When CdK₂Se₄Si (I4̄) is calculated with DFT (PBE), the total (electronic + ionic) dielectric constant is 13.1.

When Ga₂InN₃ (Cm) is calculated with SCAN, the calculated E_g is 1.08 eV.

When BaBi₂O₆ (P3̄1m) is calculated with hybrid DFT (HSE06), the calculated minimum vertical gap between the valence and conduction bands is 2.89 eV and the calculated band-gap energy (incl. SOC) is 2.88 eV. Measurements on BaBi2O6 (P-31m) find a band gap of 1.93 eV (PbSb2O6 type).

When the (100) surface of HfTiO4 (I-4m2) (3.9 Å film) is calculated with DFT (PBEsol), the calculated direct gap E_g,dir is 4.048 eV.

When MgGaGeN3 (Cc) is calculated with hybrid DFT (HSE06), the ΔE_f is -0.60 eV per atom.

When Ag₂F₆Na (C2/c) is calculated with DFT (r2SCAN), the maximum on-site magnetic moment is 0.42 μ_B, the net magnetization is 0.00 T and the energy by which FM order is favored over the best competing order is -8 meV per magnetic atom.

We ran DFT (PBEsol) on MoTi (Pm3̄m) and found that its average volume per atom is 15.3 Å3/atom.

We ran DFT-LDA on NbO₆Sr₂Zr (Pmm2) and found that its calculated E_g is 0.00 eV.

When LaN₃Ta (Pbam) is calculated with hybrid DFT (HSE06), the calculated minimum vertical gap between the valence and conduction bands is 0.81 eV.

We ran the Hubbard-I limit (on PBEsol, with multiplets scaled to measurement) on ordered SmMg₁.₅Zn₀.₅ (R3̄m) and found that its unoccupied 4f state energy measured from the Fermi energy is 0.51 eV and its lanthanide valence in the Hubbard-I approximation is 3.

When GaTeCl (P3m1) is calculated with derived from a calculation of effective masses (r²SCAN on HSE06+D3's structure, without spin-orbit coupling), the electron effective mass averaged in the layer plane from r2SCAN is 0.30 m_0.

When the Gaᵢ (q = 0) defect in ordered Ga₀.₆Al₀.₄As (Cm) (30-atom host supercell) is calculated with DFT (PBE), the maximum host-atom displacement is 0.140 Å.